Calculated properties

formula & symmetry & system & functional & remark & polycrystalline longitudinal elastic wave velocity v$_l$ [km/s] & transverse sound velocity v$_t$ of the polycrystalline aggregate [km/s] & Debye temperature (elastic) [K] & lab value \\
\hline
cubic Zn$_4$FeHf & F$\bar{4}$3m, #216 & - & SevenNet-0 (machine-learned potential) & - & 4.140 & 1.748 & 237.0 & - \\
HfB12 & Fm-3m & - & PET-OMat-S (machine-learned potential) & - & 10.10 & 6.408 & 1062 & - \\
pyrite-type platinum dibismuthide & Pa$\bar{3}$, #205 & - & PET-OMAD-S (machine-learned potential) & - & 3.043 & 1.427 & 163.0 & Debye temperature = 199 K (cubic beta phase, single crystal, calorimetric, relaxation calorimetry) \\
W2IrRh3Al2 & Cmmm & - & DFT (PBEsol) & - & 5.913 & 3.385 & 466.6 & - \\
AgPd4Sn & F-43m & on the lattice of AgCu4Sn & SevenNet-l3i5 (machine-learned potential) & - & 6.057 & 2.007 & 278.5 & - \\
monoclinic InFeY & C2/m, #12 & - & DFT (PBEsol) & - & 4.491 & 2.474 & 300.6 & - \\
cubic Cd$_2$Si & Fm$\bar{3}$m, #225 & - & PET-OMAD-S (machine-learned potential) & - & 3.596 & 1.520 & 184.1 & - \\
MgWF6 & Fm-3m & - & DFT-LDA & - & 5.573 & 2.674 & 366.3 & - \\
cubic ZnIr$_7$ & Fm$\bar{3}$m, #225 & - & PET-MAD-S 1.6 (machine-learned potential) & - & 4.801 & 2.733 & 374.1 & - \\
trigonal NiMnSb$_2$ & P$\bar{3}$m1, #164 & - & DFT (PBEsol) & not the ground state & 4.383 & 2.363 & 301.2 & - \\
cubic PtZnSb & F$\bar{4}$3m, #216 & - & PET-MAD-S 1.6 (machine-learned potential) & - & 3.470 & 1.419 & 177.1 & - \\
TaZrWMo & F-43m & - & PET-OMAD-S (machine-learned potential) & - & 4.123 & 1.598 & 209.2 & - \\